Simulation summary

DFT (r2SCAN) predicts that Cs4Cu3F10 in No. 5 (at 300 K) has a lattice thermal conductivity (a) of 0.74 W/(m K), a lattice thermal conductivity (b) of 0.77 W/(m K) and a lattice thermal conductivity (c) of 0.65 W/(m K).

r2SCAN+U predicts that F6FeHf in No. 71 (remark: has imaginary modes) has a most imaginary phonon frequency of -186 cm-1 and a highest phonon frequency of 665 cm-1.

r2SCAN+rVV10 predicts that SrTe4Y2 in No. 63 has an energy above hull of 13 meV/atom, a cohesive energy of 4.73 eV/atom, a density of 5.39 g/cm³ and a formation energy with spin-orbit coupling of -1.767 eV/atom.

DFT (r2SCAN) predicts that F2Ga2O4Si in No. 62 has a rms displacement at 298 K (Ga, a) of 0.060 Å, a rms displacement at 298 K (Ga, b) of 0.058 Å, a rms displacement at 298 K (Ga, c) of 0.063 Å, a rms displacement at 298 K (Si, a) of 0.054 Å, a rms displacement at 298 K (Si, b) of 0.055 Å and a rms displacement at 298 K (Si, c) of 0.053 Å.

HSE06+SOC predicts that free carriers (electrons) in BiLuO3 in No. 161 has a Seebeck coefficient at 600 K (doping 1e+18 per cm³) of -648 μV/K, a Seebeck coefficient at 600 K (doping 1e+19 per cm³) of -450 μV/K, a Seebeck coefficient at 600 K (doping 1e+20 per cm³) of -258 μV/K and a Seebeck coefficient at 600 K (doping 1e+21 per cm³) of -96 μV/K.

DFT (r2SCAN) gives a neutral Sn vacancy in Sc3SnB in Pm-3m (Sn-rich) a unrelaxed formation energy of 4.80 eV and a change of net moment of 0.0 μB.

DFT (r2SCAN) gives Cu4Ga8Yb in No. 139 a plasma frequency of 5.25 eV, a rms Fermi velocity of 7.72 ×10⁵ m/s, a resistivity times mean free path of 14.7 ×10⁻¹⁶ Ω m², a lowest plasma frequency of 5.19 eV, a highest plasma frequency of 5.38 eV and a resistivity times mean free path along best axis of 13.8 ×10⁻¹⁶ Ω m².

r2SCAN+U gives CaCo3O12Rh4 in No. 204 a nearest neighbours (Co–O) of 1.86 Å, a nearest neighbours (Rh–O) of 2.00 Å and a nearest neighbours (Ca–O) of 2.66 Å.

DFT (r2SCAN) gives LiTa3O8 in P21/c (at 300 K) a lattice thermal conductivity (a) of 3.0 W/(m K), a lattice thermal conductivity (b) of 4.0 W/(m K) and a lattice thermal conductivity (c) of 3.0 W/(m K).

r2SCAN+U gives CoNa3Ni2O6 in No. 12 a volume of 9.8 Å³ per atom.

DFT (r2SCAN) gives IrNb14Ta in No. 65 a plasma frequency of 5.90 eV, a rms Fermi velocity of 4.52 ×10⁵ m/s, a resistivity times mean free path of 6.97 ×10⁻¹⁶ Ω m², a lowest plasma frequency of 5.04 eV, a highest plasma frequency of 6.99 eV and a resistivity times mean free path along best axis of 4.99 ×10⁻¹⁶ Ω m².

rev-vdW-DF2 predicts that S4SnTe in No. 2 (+1% biaxial strain in the (100) plane) has a calculated band gap of 0.80 eV.

hybrid DFT (HSE06) gives CaRhSi5 in No. 123 a lowest optical phonon at the zone centre (negative if imaginary) of -241.1 cm⁻¹.

DFT (r2SCAN) predicts that Ba3MgRuIrO9 in P-3m1 has a largest spin moment within a sphere of 1.39 μB.

DFT (r2SCAN) predicts that AlCa3N in No. 221 (remark: without LO-TO splitting) has a highest zone-center phonon frequency of 293 cm⁻¹.

MN12-L gives β-O2Se (-0.8% biaxial strain in the (001) plane) a calculated band gap of 4.63 eV.

DFT (r2SCAN) predicts that Ag4Mg3 in No. 139 has a plasma frequency of 7.75 eV, a rms Fermi velocity of 12.0 ×10⁵ m/s and a resistivity times mean free path of 10.1 ×10⁻¹⁶ Ω m².

PBE0 predicts that Ag2Y in No. 139 has a formation energy of -0.33 eV per atom. In experiments on it, the formation enthalpy is -79.8 kJ/mol (high-temperature direct synthesis calorimetry).

hybrid DFT (HSE06) predicts that CaF6Ti in No. 225 has a lowest optical phonon at the zone centre (negative if imaginary) of 26.81 cm⁻¹.

DFT (r2SCAN) gives H6K2O6Pd in No. 148 an electrons per atom (filled shells, H 1s) of 0.3 and a band centre from the valence band top (filled shells, H 1s) of -5.55 eV.

r2SCAN+rVV10 gives Ag2Ba2Br in No. 166 an interband ε2 (3 eV) of 2.9 and an interband ε2 (5 eV) of 2.8.

hybrid DFT (HSE06) predicts that C12H10N4O3 in No. 2 has a calculated band gap of 2.73 eV.

DFT (r2SCAN) gives HfTiAs2 in P-3m1 a reflectance (450 nm) of 40 %, a reflectance (550 nm) of 47 %, a reflectance (633 nm) of 49 % and a reflectance (650 nm) of 49 %.

DFT (LDA) predicts that AuBaBiSr in No. 216 has a lowest optical phonon at the zone centre (negative if imaginary) of 45.61 cm⁻¹.